211 MAX phase Cr$_2$AlC by PET-OMat, Reuss's bound at 300 K, on a structure that the potential relaxed and DFT didn't -> bulk modulus B$_0$ 164 GPa [lab value: bulk modulus = 138 GPa (polycrystal, ultrasonic speeds of sound)]
HgPb$_3$Se$_3$Te [R3m, No. 160], 6 GPa by WC -> theoretical bandgap 0.00 eV
RbK3As2O5 [Cm] by r2SCAN with spin–orbit coupling -> valence-band spin splitting 0.00 meV, energy separation of the spin-split conduction bands 0.00 meV
PdSb$_2$F$_{12}$ [P$\bar{1}$, No. 2], p-type conduction by r2SCAN with spin–orbit coupling (remark: The undoped crystal's own electrons and holes change the coefficient by 10 μV/K or more up to 10¹⁹ per cm³ at 600 K and up to 10²⁰ at 900 K, and the second set's often at heavier doping and lower temperature too. Those values, of which some even have their sign reversed, hang on the gap, and on giving electrons and holes the same relaxation time. r2SCAN usually makes a gap too narrow. HSE06 gives these bands a gap of 2.87 eV; The holes are so heavy that they may hop rather than move in bands, which the calculation assumes) -> S (600 K, doping 1e+18 cm⁻³) -120 uV/K, S (600 K, doping 1e+19 cm⁻³) 563 uV/K, S (600 K, doping 1e+20 cm⁻³) 398 uV/K, S (600 K, doping 1e+21 cm⁻³) 192 uV/K
LaCo$_3$P$_2$ [C2/m, No. 12] by r2SCAN -> net magnetization 0.032 T, Fermi-level spin polarization -15 %
n = 2 Ruddlesden–Popper Ba$_3$Hf$_2$S$_7$ by r2SCAN+rVV10 shifted to the HSE06 gap -> theoretical absorption onset energy minus bandgap 0.37 eV, E$_{onset}$ (direct absorption, α = 10/μm) 2.73 eV, absorption coefficient at 589 nm from direct transitions 1.0 per μm, η$_{max}$ of an ideal 0.5 μm thick solar cell (direct transitions only) 16.2 %
MgMn$_6$O$_{12}$ [Cc, No. 9] by r2SCAN+U -> elastic stiffness constant C$_{11}$ 175 GPa, elastic stiffness constant C$_{12}$ 74.3 GPa, elastic stiffness constant C$_{13}$ 78.2 GPa, elastic stiffness constant C$_{22}$ 409 GPa, elastic stiffness constant C$_{23}$ 88.5 GPa, elastic stiffness constant C$_{33}$ 226 GPa
NaLaBr4 [P2/c] by r2SCAN+rVV10 -> formation enthalpy -2.06 eV per atom
Ba$_2$PdF$_6$(100) (Cmce) covered by PbS(100) (Fm$\bar{3}$m) by r2SCAN+rVV10 -> ideal work of separation (W$_{sep}$) 0.70 J/m^2, minimum atom–atom distance between film and substrate 2.42 angstrom, potential step due to the interface dipole 0.01 eV
Ra3Tc2O7 [I4/mmm] by r2SCAN shifted to the HSE06 gap -> theoretical absorption onset energy minus bandgap 0.50 eV, E$_{onset}$ (direct absorption, α = 10/μm) 3.29 eV, absorption coefficient at 589 nm from direct transitions 0.00 per μm, η$_{max}$ of an ideal 0.5 μm thick solar cell (direct transitions only) 2.8 %
TaRh$_2$ [Pnma, No. 62] by r2SCAN -> phonon cutoff frequency 234 1/cm, mean phonon frequency 145 1/cm, Debye temperature θ$_D$ from the average phonon frequency 279 K, width of the largest phonon bandgap 0 1/cm, zero-point vibrational energy 27.1 meV atom⁻¹, isochoric specific heat capacity (298 K) 0.185 J/g·K
Sr$_2$Pd$_6$GaSn [C2/m, No. 12] by r2SCAN -> Pd 4d PDOS per atom integrated over occupied states 9.5, normalized first moment of the occupied Pd 4d projected density of states about E$_F$ -2.79 eV, Ga 4s PDOS per atom integrated over occupied states 1.3, normalized first moment of the occupied Ga 4s projected density of states about E$_F$ -6.75 eV, Ga 4p PDOS per atom integrated over occupied states 2.3, normalized first moment of the occupied Ga 4p projected density of states about E$_F$ -2.72 eV
sapphire (Al$_2$O$_3$), C–C complex (C$_\text{Al}$–C$_\text{O}$) by r2SCAN (remark: a level of C_Al–C_O may be missing) -> (3+/0) CTL above the VBM 2.11 eV, (0/1−) CTL above the VBM 2.80 eV, (1−/3−) CTL above the VBM 4.86 eV
palmierite-type Sr$_3$V$_2$O$_8$, neutral O vacancy defect (Va$_\text{O}$) by r2SCAN+U -> vacancy-induced change in total magnetic moment 0.00 μB
TlFeSe2 [C2/m] by r2SCAN+rVV10 -> ΔE$_{hull}$ 0.0 meV atom⁻¹, cohesive energy (E$_{coh}$) 3.63 eV per atom, ρ 6.70 g/cm³, formation energy E$_f$ calculated with spin–orbit coupling (SOC) -0.427 eV per atom
BaPdGeSi2 [I4mm] by r2SCAN -> ⟨q$_{Bader}$⟩(Ba) 1.24 e, ⟨q$_{Bader}$⟩(Pd) -0.93 e, ⟨q$_{Bader}$⟩(Ge) -0.47 e, ⟨q$_{Bader}$⟩(Si) 0.08 e